First-principles data

## tetragonal AsCrFeO3Sr2 (#129)
r²SCAN results
energy above hull: 0.0 meV/atom
cohesive energy: 5.04 eV/atom
density: 5.52 g/cm³

## cubic O8PuSr6 (#225)
r2SCAN+U results
energy above hull: 37 meV/atom
density: 5.51 g/cm³

## cubic AlFeMnPt (#216)
MS0 results
magnetic moment: 1.00 μB/atom

## CuMgInTe3 (Cm), Te vacancy, site 2a at 0.5 0 0.2, in the growth that favours it most
r2SCAN+rVV10 with HSE06 band edges results
remark: further charges may be stable
formation energy with Fermi level in mid gap: 2.05 eV

## Hg2In2PaI6 (C2/m)
r2SCAN+rVV10 results
mean Bader basin volume (Hg): 42.2 Å³
mean Bader basin volume (In): 33.5 Å³
mean Bader basin volume (Pa): 22.5 Å³
mean Bader basin volume (I): 47.9 Å³

## orthorhombic AlCa3Sb3 (#62)
r2SCAN+rVV10 shifted to the HSE06 gap results
calculated onset above band gap: 0.74 eV
onset of direct absorption at 10 per μm: 2.13 eV
direct absorption at 589 nm: 8.3 per μm
efficiency of an ideal solar cell 0.5 μm thick by direct absorption: 14.8 %

## rhombohedral GdO2Sc (#166)
r²SCAN results
energy above hull: 101 meV/atom
cohesive energy: 6.52 eV/atom
density: 5.59 g/cm³

## Li3GeSb3Te7 (R3), temperature: 600, bands: hse06, carriers: electrons, doping: 19
derived from strained cells' stresses (r2SCAN) results
speed of longitudinal sound: 2.9 km/s

## orthorhombic CNb3Si (#63)
r²SCAN results
rms displacement at 298 K (C, a): 0.064 Å
rms displacement at 298 K (C, b): 0.063 Å
rms displacement at 298 K (C, c): 0.062 Å

## monoclinic B4Ba5F2O10 (#15)
r²SCAN results
rms displacement along one axis at 298 K (Ba): 0.101 Å
rms displacement along one axis at 298 K (B): 0.094 Å
rms displacement along one axis at 298 K (O): 0.124 Å
rms displacement along one axis at 298 K (F): 0.128 Å

## orthorhombic Hf2Pt6Ta (#63), (001) surface plane
r²SCAN results
surface energy: 1.61 J/m2

## Zr2NiSi2 (Immm)
LDA results
density of states within about 0.2 eV of the Fermi level: 0.717 states/eV per atom

## hexagonal InSb (#194), same cell size and shape as InAs
SCAN results
calculated band gap: 0.00 eV
experiment: unstrained InSb (F-43m): band gap 0.16 eV

## orthorhombic CaSn2Y (#26)
r²SCAN results
mean interband ε2 from 800 to 2500 nm: 16

## orthorhombic BiZr5 (#65)
r²SCAN results
mean Bader basin volume (Zr): 21.5 Å³
mean Bader basin volume (Bi): 32.6 Å³

## hexagonal LiO (#194), under +3% shear between [0001] and [11-20]
PBEsol results
calculated smallest direct gap: 2.217 eV
experiment: unstrained LiO (P63/mmc): optical gap 3.0 eV (powder, 295 K, UV/Vis diffuse reflectance)